PdCuO<sub>2</sub> (R-3m) by PBEsol+DMFT → γ<sub>el</sub> 18.680 mJ/(mol K²)
SrGeWO6 (P312) by DFT (r2SCAN) → heat capacity at 50 K and constant volume 32.4 J/(mol K), heat capacity at 100 K and constant volume 72.0 J/(mol K), heat capacity at 200 K and constant volume 130.5 J/(mol K), heat capacity at 298 K and constant volume 166.5 J/(mol K), heat capacity at 600 K and constant volume 206.1 J/(mol K), heat capacity at 1000 K and constant volume 216.9 J/(mol K)
Au<sub>7</sub>In<sub>3</sub> (P-1) by DFT (r2SCAN) → E above hull 24 meV per atom, cohesive energy of the solid 3.26 eV/atom, electronic density of states at the Fermi level N(E<sub>F</sub>) 0.30 per eV per atom, unenhanced Sommerfeld coefficient γ 7.0 mJ/(mol K²), mass per unit volume 14.46 g cm⁻³, ΔE<sub>f</sub> with SOC -0.145 eV/atom; vs observed: Au7In3 (Au7In3 type, P-3): density 15.79 g/cm³ (measured density)
CrB-type CaSi by PET-OMAD-S (machine-learned potential) → lowest q = 0 optical phonon frequency ν<sub>opt</sub> (minus sign if imaginary) 162.9 1/cm, average linear thermal expansion coefficient at 300 K 13.47 10⁻⁶/K, mode-averaged Grüneisen parameter at T = 300 K 1.317, molar heat capacity at constant pressure and 300 K 46.36 J/(mol K), S(298.15 K) 55.76 J/(mol K); vs observed: heat capacity 46.42 J/(mol K) (orthorhombic, 298.15 K), standard entropy 45.2 J/(mol K) (orthorhombic, 298 K)
ordered Si<sub>0.25</sub>Ge<sub>0.75</sub>C (P-43m) by PET-OMAD-S (machine-learned potential) → average linear thermal expansion coefficient at 300 K 3.295 10⁻⁶/K, mode-averaged Grüneisen parameter at T = 300 K 0.803, molar heat capacity at constant pressure and 300 K 31.86 J/(mol K), S(298.15 K) 26.22 J/(mol K)
NiSe2 (P-3m1), -2.4% biaxial strain in the (0001) plane by PBEsol+DMFT → γ<sub>el</sub> 3.894 mJ/(mol K²); vs observed: unstrained NiSe2 (Pa-3): Sommerfeld coefficient 8.49 mJ/(mol K²) (by heat capacity)
layered hexagonal MgMoN<sub>2</sub>, at p = 12 GPa by DFT (r2SCAN) → S(298.15 K) 44.68 J/(mol K)
InAlSnF<sub>6</sub> (Cm) by r2SCAN+rVV10 → S<sub>vib</sub>(50 K) 40.5 J/(mol K), S<sub>vib</sub>(100 K) 95.4 J/(mol K), S<sub>vib</sub>(200 K) 189.0 J/(mol K), S<sub>vib</sub>(298 K) 260.1 J/(mol K), S<sub>vib</sub>(600 K) 403.2 J/(mol K), S<sub>vib</sub>(1000 K) 514.8 J/(mol K)